AgAl4La5 (space group P4/mmm, No. 123) by DFT-r2SCAN -> convex hull distance ΔE_hull 69 meV atom⁻¹, E_coh per atom 4.05 eV/atom, electronic density of states at the Fermi level N(EF) 0.50 per eV per atom, Sommerfeld parameter γ from the bare DOS at EF 11.9 mJ/(mol K²), ρ 5.45 g/cm³
LaPtGa (space group P63/mmc) by DFT-r2SCAN -> convex hull distance ΔE_hull 27 meV atom⁻¹, E_coh per atom 5.25 eV/atom, electronic density of states at the Fermi level N(EF) 0.70 per eV per atom, Sommerfeld parameter γ from the bare DOS at EF 4.98 mJ/(mol K²), ρ 9.82 g/cm³, ΔEf with SOC -1.088 eV/atom
Ce2AgBr8 (space group C2/m) by r2SCAN+rVV10 -> convex hull distance ΔE_hull 17 meV atom⁻¹, E_coh per atom 3.81 eV/atom, electronic density of states at the Fermi level N(EF) 0.91 per eV per atom, Sommerfeld parameter γ from the bare DOS at EF 23.5 mJ/(mol K²), ρ 5.22 g/cm³
GaNi4SbZr2 (space group P-3m1, No. 164) by DFT-r2SCAN -> convex hull distance ΔE_hull 24 meV atom⁻¹, E_coh per atom 5.02 eV/atom, electronic density of states at the Fermi level N(EF) 0.55 per eV per atom, Sommerfeld parameter γ from the bare DOS at EF 10.32 mJ/(mol K²), ρ 8.35 g/cm³, ΔEf with SOC -0.596 eV/atom
OSnTi3 (space group Pm-3m, No. 221) by DFT-r2SCAN -> convex hull distance ΔE_hull 92 meV atom⁻¹, E_coh per atom 5.30 eV/atom, electronic density of states at the Fermi level N(EF) 0.74 per eV per atom, Sommerfeld parameter γ from the bare DOS at EF 8.75 mJ/(mol K²), ρ 6.21 g/cm³, ΔEf with SOC -1.274 eV/atom
Eu3Mg5Si5 (space group Pnma) by DFT-r2SCAN -> convex hull distance ΔE_hull 0.0 meV atom⁻¹, E_coh per atom 3.41 eV/atom, electronic density of states at the Fermi level N(EF) 0.14 per eV per atom, Sommerfeld parameter γ from the bare DOS at EF 4.3 mJ/(mol K²), ρ 4.16 g/cm³
Cu2Mg7Ni2 (space group C2/m, No. 12) by DFT-r2SCAN -> convex hull distance ΔE_hull 87 meV atom⁻¹, E_coh per atom 2.67 eV/atom, electronic density of states at the Fermi level N(EF) 0.41 per eV per atom, Sommerfeld parameter γ from the bare DOS at EF 10.6 mJ/(mol K²), ρ 3.78 g/cm³
Ca2PtSn (space group P2_1/m, No. 11) by DFT-r2SCAN -> convex hull distance ΔE_hull 112 meV atom⁻¹, E_coh per atom 4.09 eV/atom, electronic density of states at the Fermi level N(EF) 0.36 per eV per atom, Sommerfeld parameter γ from the bare DOS at EF 3.36 mJ/(mol K²), ρ 5.99 g/cm³, ΔEf with SOC -0.791 eV/atom
Pd7Cu3 (space group C2/m) by DFT-r2SCAN -> convex hull distance ΔE_hull 9 meV atom⁻¹, E_coh per atom 4.10 eV/atom, electronic density of states at the Fermi level N(EF) 0.99 per eV per atom, Sommerfeld parameter γ from the bare DOS at EF 23.3 mJ/(mol K²), ρ 11.12 g/cm³
Tl3UPu3Te8 (space group R-3m) by r2SCAN+rVV10 -> convex hull distance ΔE_hull 30 meV atom⁻¹, E_coh per atom 3.96 eV/atom, electronic density of states at the Fermi level N(EF) 0.21 per eV per atom, Sommerfeld parameter γ from the bare DOS at EF 7.2 mJ/(mol K²), ρ 7.73 g/cm³, ΔEf with SOC -0.968 eV/atom
As2NiZr2 (space group P6_3/mmc, No. 194) by DFT-r2SCAN -> convex hull distance ΔE_hull 0.0 meV atom⁻¹, E_coh per atom 5.50 eV/atom, electronic density of states at the Fermi level N(EF) 0.16 per eV per atom, Sommerfeld parameter γ from the bare DOS at EF 1.90 mJ/(mol K²), ρ 7.41 g/cm³
Ba4SnBi4 (space group P42/nmc) by r2SCAN+rVV10 -> convex hull distance ΔE_hull 41 meV atom⁻¹, E_coh per atom 3.46 eV/atom, electronic density of states at the Fermi level N(EF) 0.08 per eV per atom, Sommerfeld parameter γ from the bare DOS at EF 1.71 mJ/(mol K²), ρ 6.47 g/cm³, ΔEf with SOC -0.965 eV/atom
AgAuBa2Zn (space group P2_1/m, No. 11) by DFT-r2SCAN -> convex hull distance ΔE_hull 42 meV atom⁻¹, E_coh per atom 2.80 eV/atom, electronic density of states at the Fermi level N(EF) 0.56 per eV per atom, Sommerfeld parameter γ from the bare DOS at EF 6.55 mJ/(mol K²), ρ 6.73 g/cm³, ΔEf with SOC -0.436 eV/atom
Cu2F6Rh (space group Pnnm, No. 58) by r2SCAN+U -> convex hull distance ΔE_hull 106 meV atom⁻¹, electronic density of states at the Fermi level N(EF) 0.38 per eV per atom, Sommerfeld parameter γ from the bare DOS at EF 8.19 mJ/(mol K²), ρ 4.95 g/cm³
AlCa2Cu3Si4 (space group P-4m2, No. 115) by DFT-r2SCAN -> convex hull distance ΔE_hull 10 meV atom⁻¹, E_coh per atom 4.22 eV/atom, electronic density of states at the Fermi level N(EF) 0.22 per eV per atom, Sommerfeld parameter γ from the bare DOS at EF 5.3 mJ/(mol K²), ρ 4.14 g/cm³
Ir6MnV (space group P4/mmm, No. 123) by DFT-r2SCAN -> convex hull distance ΔE_hull 9 meV atom⁻¹, E_coh per atom 6.72 eV/atom, electronic density of states at the Fermi level N(EF) 0.74 per eV per atom, Sommerfeld parameter γ from the bare DOS at EF 14.00 mJ/(mol K²), ρ 18.83 g/cm³, ΔEf with SOC -0.395 eV/atom
Fe13La6Sn (space group I4/mcm, No. 140) by DFT-r2SCAN -> convex hull distance ΔE_hull 29 meV atom⁻¹, E_coh per atom 4.46 eV/atom, electronic density of states at the Fermi level N(EF) 0.78 per eV per atom, Sommerfeld parameter γ from the bare DOS at EF 36.6 mJ/(mol K²), ρ 6.88 g/cm³, ΔEf with SOC -0.083 eV/atom
AsSe5Zr4 (space group C2/m, No. 12) by DFT-r2SCAN -> convex hull distance ΔE_hull 33 meV atom⁻¹, E_coh per atom 5.33 eV/atom, electronic density of states at the Fermi level N(EF) 0.41 per eV per atom, Sommerfeld parameter γ from the bare DOS at EF 9.8 mJ/(mol K²), ρ 5.82 g/cm³
LaNi5Sn2 (space group Immm, No. 71) by DFT-r2SCAN -> convex hull distance ΔE_hull 148 meV atom⁻¹, E_coh per atom 4.43 eV/atom, electronic density of states at the Fermi level N(EF) 0.86 per eV per atom, Sommerfeld parameter γ from the bare DOS at EF 16.16 mJ/(mol K²), ρ 8.38 g/cm³, ΔEf with SOC -0.214 eV/atom
Al2AuLa2 (space group C2/m, No. 12) by DFT-r2SCAN -> convex hull distance ΔE_hull 55 meV atom⁻¹, E_coh per atom 4.32 eV/atom, electronic density of states at the Fermi level N(EF) 0.79 per eV per atom, Sommerfeld parameter γ from the bare DOS at EF 9.25 mJ/(mol K²), ρ 6.84 g/cm³, ΔEf with SOC -0.649 eV/atom
CuSnV2 (space group P4/mmm, No. 123) by DFT-r2SCAN -> convex hull distance ΔE_hull 30 meV atom⁻¹, E_coh per atom 4.22 eV/atom, electronic density of states at the Fermi level N(EF) 0.39 per eV per atom, Sommerfeld parameter γ from the bare DOS at EF 3.64 mJ/(mol K²), ρ 7.72 g/cm³, ΔEf with SOC -0.097 eV/atom
Rh2Y3 (space group R-3, No. 148) by DFT-r2SCAN -> convex hull distance ΔE_hull 7 meV atom⁻¹, E_coh per atom 5.41 eV/atom, electronic density of states at the Fermi level N(EF) 0.60 per eV per atom, Sommerfeld parameter γ from the bare DOS at EF 7.05 mJ/(mol K²), ρ 6.72 g/cm³
In6LaSr (space group Pmm2, No. 25) by DFT-r2SCAN -> convex hull distance ΔE_hull 61 meV atom⁻¹, E_coh per atom 3.00 eV/atom, electronic density of states at the Fermi level N(EF) 0.41 per eV per atom, Sommerfeld parameter γ from the bare DOS at EF 7.60 mJ/(mol K²), ρ 6.75 g/cm³
CdSnBi2 (space group Fm-3m) by r2SCAN+rVV10 -> convex hull distance ΔE_hull 169 meV atom⁻¹, E_coh per atom 2.30 eV/atom, electronic density of states at the Fermi level N(EF) 0.47 per eV per atom, Sommerfeld parameter γ from the bare DOS at EF 4.48 mJ/(mol K²), ρ 9.64 g/cm³, ΔEf with SOC 0.178 eV/atom
O32TaTi15 (space group P-4m2, No. 115) by r2SCAN+U -> convex hull distance ΔE_hull 1 meV atom⁻¹, electronic density of states at the Fermi level N(EF) 0.10 per eV per atom, Sommerfeld parameter γ from the bare DOS at EF 11.0 mJ/(mol K²), ρ 4.22 g/cm³, ΔEf with SOC -3.292 eV/atom
PtSi (space group Cmcm) by DFT-r2SCAN -> convex hull distance ΔE_hull 73 meV atom⁻¹, E_coh per atom 5.79 eV/atom, electronic density of states at the Fermi level N(EF) 0.27 per eV per atom, Sommerfeld parameter γ from the bare DOS at EF 1.28 mJ/(mol K²), ρ 11.53 g/cm³, ΔEf with SOC -0.595 eV/atom; vs experiment: PtSi (orthorhombic, Pnma): density 12.4 g/cm³ (298 K); PtSi (Pnma): formation enthalpy -120 kJ/mol (298.15 K)
ordered Mg0.5Zn0.5PdAl (space group P-3m1, No. 164) by DFT-r2SCAN -> convex hull distance ΔE_hull 85 meV atom⁻¹, E_coh per atom 3.69 eV/atom, electronic density of states at the Fermi level N(EF) 0.21 per eV per atom, Sommerfeld parameter γ from the bare DOS at EF 1.50 mJ/(mol K²), ρ 6.64 g/cm³
FeTi2V (space group P4/mmm, No. 123) by DFT-r2SCAN -> convex hull distance ΔE_hull 18 meV atom⁻¹, E_coh per atom 4.78 eV/atom, electronic density of states at the Fermi level N(EF) 0.74 per eV per atom, Sommerfeld parameter γ from the bare DOS at EF 7.00 mJ/(mol K²), ρ 5.87 g/cm³
FeRhIr3 (space group P-1) by DFT-r2SCAN -> convex hull distance ΔE_hull 63 meV atom⁻¹, E_coh per atom 6.34 eV/atom, electronic density of states at the Fermi level N(EF) 0.87 per eV per atom, Sommerfeld parameter γ from the bare DOS at EF 10.30 mJ/(mol K²), ρ 17.7 g/cm³, ΔEf with SOC -0.049 eV/atom
MnNiRhSn (space group F-43m, No. 216) by DFT-r2SCAN -> convex hull distance ΔE_hull 52 meV atom⁻¹, E_coh per atom 4.52 eV/atom, electronic density of states at the Fermi level N(EF) 0.83 per eV per atom, Sommerfeld parameter γ from the bare DOS at EF 7.84 mJ/(mol K²), ρ 9.50 g/cm³, ΔEf with SOC -0.370 eV/atom
Co2Ni9Zn (space group P4/mmm, No. 123) by DFT-r2SCAN -> convex hull distance ΔE_hull 12 meV atom⁻¹, E_coh per atom 4.44 eV/atom, electronic density of states at the Fermi level N(EF) 0.75 per eV per atom, Sommerfeld parameter γ from the bare DOS at EF 21.1 mJ/(mol K²), ρ 9.17 g/cm³
Hf2Si2Ti (space group P4/mbm, No. 127) by DFT-r2SCAN -> convex hull distance ΔE_hull 29 meV atom⁻¹, E_coh per atom 6.19 eV/atom, electronic density of states at the Fermi level N(EF) 0.37 per eV per atom, Sommerfeld parameter γ from the bare DOS at EF 4.40 mJ/(mol K²), ρ 8.92 g/cm³, ΔEf with SOC -0.844 eV/atom